First-principles data

[PBE0] CuNb3O8 (No. 14), structure relaxed at the r²SCAN level: theoretical E_gap = 2.50 eV [experiment: band gap = 1.27 eV (powder, optical absorption edge)]
[HSE06] F6NaU (No. 225): theoretical E_gap = 4.35 eV
[r2SCAN+rVV10] Al2CuNaTe4 (No. 11): theoretical E_gap = 1.48 eV
[CAM-B3LYP] AlAs2B (No. 160), -2% uniaxial deformation along [1-100] (remark: doubtful: the step to a band edge, which was taken from another method's bands, may not hold here): theoretical E_gap = 3.87 eV
[PBEsol+DMFT] N5VW4 (No. 187): theoretical E_gap = 0.00 eV
[LDA] Br6PbRbTl (No. 149): theoretical E_gap = 1.32 eV
[HSE06] Mo2Ta3W (No. 65), (100) face, thickness t = 6.9 Å: theoretical E_gap = 0.00 eV
[r2SCAN+rVV10] C13H15FN2O2 (No. 15): theoretical E_gap = 2.19 eV
[HSE06] F6KSi (No. 166): theoretical E_gap = 0.42 eV
[BLYP] Au2CsO4P (No. 121) (remark: doubtful: the gap is so narrow that the bands may be crossed or inverted): theoretical E_gap = 0.03 eV
[HSE06] AuCl6HgK2 (No. 12): theoretical E_gap = 1.53 eV
[HSE06] V2PTe2 (R-3m): theoretical E_gap = 0.00 eV
[HSE06] CuGe13PSi17 (No. 6): theoretical E_gap = 0.00 eV
[HSE06] Ba2LaAg5S6 (C2/m): theoretical E_gap = 2.25 eV
[HISS] B31 GeRh: theoretical E_gap = 0.00 eV [experiment: band gap = 0 eV (B31 (MnP type), a metal, no gap)]
[HSE06] SiV2 (No. 140): theoretical E_gap = 0.00 eV
[HSE06] Hf4S8Te2V (No. 156): theoretical E_gap = 0.00 eV
[HSE06] SrYAgS3 (P21/m): theoretical E_gap = 1.96 eV
[r²SCAN] C2Hf3In2 (No. 166): theoretical E_gap = 0.00 eV
[optPBE-vdW] ClLa (No. 12): theoretical E_gap = 0.00 eV
[HLE17] AlAs2BiIn2 (No. 8): theoretical E_gap = 0.00 eV
[HSE06] 2H-CuAlO2 (P63/mmc): theoretical E_gap = 3.48 eV
[r²SCAN] AcO2PTh (No. 156): theoretical E_gap = 1.75 eV
[HSE06] S3TeTl2 (No. 62): theoretical E_gap = 1.71 eV [experiment: smallest direct gap = 1.61 eV (UV/Vis/NIR absorption)]